Formula	Symmetry	System	Functional	Remark	Result	experimental value
orthorhombic AlRuGa intermetallic	Cmcm	-	r²SCAN+SOC	doubtful: the average over energy may be far from the value at the Fermi level itself, and can even change the other way	average DOS within approximately ±0.2 eV of the Fermi level 0.159 states/eV per atom	-
tetragonal UCoSn5 intermetallic	P4/mmm	-	PBEsol+SOC	doubtful	average DOS within approximately ±0.2 eV of the Fermi level 1.427 states/eV per atom; maximum spin magnetic moment on a single atom 0.002 Bohr magnetons	-
β-FeB	Pnma	-	r²SCAN+rVV10	-	average DOS within approximately ±0.2 eV of the Fermi level 0.528 states/eV per atom; spin polarisation of the electronic states near the Fermi level -44.07 %; maximum spin magnetic moment on a single atom 2.154 Bohr magnetons	ordered moment = 1.1 μB (for Fe, 4 K, magnetisation)
rhombohedral WSiC2	R3m	+0.8% [1-100] uniaxial strain	DFT-LDA	-	average DOS within approximately ±0.2 eV of the Fermi level 0.394 states/eV per atom; mean Fermi speed 3.458 10⁵ m/s	-
BaCaHg2Al2	P-3m1	-	r2SCAN meta-GGA	-	average DOS within approximately ±0.2 eV of the Fermi level 0.368 states/eV per atom	-
tetragonal calcium silver zinc silicide (CaAgZnSi2)	I-4m2	under biaxial strain of +3% in the (001) plane, other dimensions fixed	OFR2	-	average DOS within approximately ±0.2 eV of the Fermi level 0.216 states/eV per atom; E_strain 16.53 meV/atom; average in-plane stress (σxx + σyy)/2 (tensile > 0) 4.873 GPa	-
trigonal Hf2TaSe3Te3	P3m1	-	r2SCAN meta-GGA	-	average DOS within approximately ±0.2 eV of the Fermi level 0.392 states/eV per atom	-
WRu2In	P4/mmm	-	WC	-	average DOS within approximately ±0.2 eV of the Fermi level 0.829 states/eV per atom; mean Fermi speed 4.479 10⁵ m/s	-
tetragonal YHf2Al4 intermetallic	I4/mmm	-1.6% (001) biaxial strain	DFT (PBEsol)	-	average DOS within approximately ±0.2 eV of the Fermi level 0.777 states/eV per atom; E_strain 6.662 meV/atom; average in-plane stress (σxx + σyy)/2 (tensile > 0) -3.375 GPa	-
TaTi2MoCo2	Fmm2	-	DFT (PBEsol)	-	average DOS within approximately ±0.2 eV of the Fermi level 1.072 states/eV per atom; isotropic shear modulus μ (Hill approximation) 60.17 GPa; Young's modulus (Voigt–Reuss–Hill average) 164.7 GPa; direction-averaged ωp 2.701 eV; ρ0λ averaged over transport directions 15.92 10⁻¹⁶ Ω m²; Hill-averaged Poisson ratio 0.369	-
HfMnPdRh	F-43m	-	SCAN	-	average DOS within approximately ±0.2 eV of the Fermi level 0.615 states/eV per atom; mean Fermi speed 5.082 10⁵ m/s; spin polarisation of the electronic states near the Fermi level 4.34 %; maximum spin magnetic moment on a single atom 4.164 Bohr magnetons	-
tetragonal Sr2Pt3AuGa4 intermetallic	P-4m2	under biaxial strain of +2% in the (001) plane, other dimensions fixed	LAK	-	average DOS within approximately ±0.2 eV of the Fermi level 0.459 states/eV per atom	-
B2 PtAl	Pm-3m	(110) surface, 6.5 Å film	DFT (PBEsol)	-	average DOS within approximately ±0.2 eV of the Fermi level 0.420 states/eV per atom	-
hexagonal gadolinium hydride (GdH3)	P6_3/mmc	+2% (0001) biaxial strain	PBEsol+SOC	-	average DOS within approximately ±0.2 eV of the Fermi level 0.038 states/eV per atom; maximum spin magnetic moment on a single atom 6.759 Bohr magnetons; largest orbital moment magnitude on any atom 0.016 Bohr magnetons	-
orthorhombic calcium bismuth antimonide (Ca2BiSb2)	Immm	+1.2% (100) biaxial strain	r2SCAN meta-GGA	-	average DOS within approximately ±0.2 eV of the Fermi level 0.413 states/eV per atom; E_strain 1.911 meV/atom; average in-plane stress (σxx + σyy)/2 (tensile > 0) 0.764 GPa	-
orthorhombic Hf3Ga5 intermetallic	Pmmm	-	DFT-LDA	-	average DOS within approximately ±0.2 eV of the Fermi level 0.455 states/eV per atom	-
fcc Ir	Fm-3m	+0.8% biaxial strain in the (111) plane	r²SCAN+D3(BJ)	-	average DOS within approximately ±0.2 eV of the Fermi level 0.893 states/eV per atom; mean Fermi speed 8.060 10⁵ m/s; direction-averaged ωp 10.79 eV; in-plane Drude plasma frequency 10.80 eV; Drude plasma energy ħω_p along the c axis 10.77 eV; ρ0λ averaged over transport directions 3.741 10⁻¹⁶ Ω m²	Ir (Fm-3m): product of resistivity and mean free path = 3.8 10⁻¹⁶ Ω m² (film, 295 K, by Fuchs' model, Fuchs-Sondheimer fit of resistivity against thickness)
trigonal CaMn2Bi2 intermetallic	P-3m1	-	WC	not the ground state	average DOS within approximately ±0.2 eV of the Fermi level 0.826 states/eV per atom; spin polarisation of the electronic states near the Fermi level -56.30 %; maximum spin magnetic moment on a single atom 4.260 Bohr magnetons	ordered moment = 3.85 μB (trigonal CaAl2Si2-type, for Mn, neutron diffraction)
rhombohedral GeSb2Se2Te2	R-3m	under biaxial strain of +2% in the (10-10) plane, other dimensions fixed	DFT-LDA	-	average DOS within approximately ±0.2 eV of the Fermi level 0.111 states/eV per atom; E_strain 8.580 meV/atom; average in-plane stress (σxx + σyy)/2 (tensile > 0) 2.504 GPa	-
monoclinic SnMoS2Se2	C2/m	-	DFT-LDA	-	average DOS within approximately ±0.2 eV of the Fermi level 0.591 states/eV per atom	-
tetragonal strontium lanthanum silicide (SrLaSi4)	I-4m2	-	r²SCAN+D3(BJ)	-	average DOS within approximately ±0.2 eV of the Fermi level 0.293 states/eV per atom	-
cubic HfGa7 intermetallic	Fm-3m	-	r2SCAN meta-GGA	-	average DOS within approximately ±0.2 eV of the Fermi level 0.445 states/eV per atom	-
tetragonal Ir4GeSi	P4/mmm	in the Ni4GeSi lattice	HSE06 hybrid DFT	-	average DOS within approximately ±0.2 eV of the Fermi level 0.435 states/eV per atom	-
rhombohedral Sc4Ag2InAl intermetallic	R-3m	(10-10)-oriented surface, 7.0 Å thin film	DFT (PBEsol)	-	average DOS within approximately ±0.2 eV of the Fermi level 1.027 states/eV per atom	-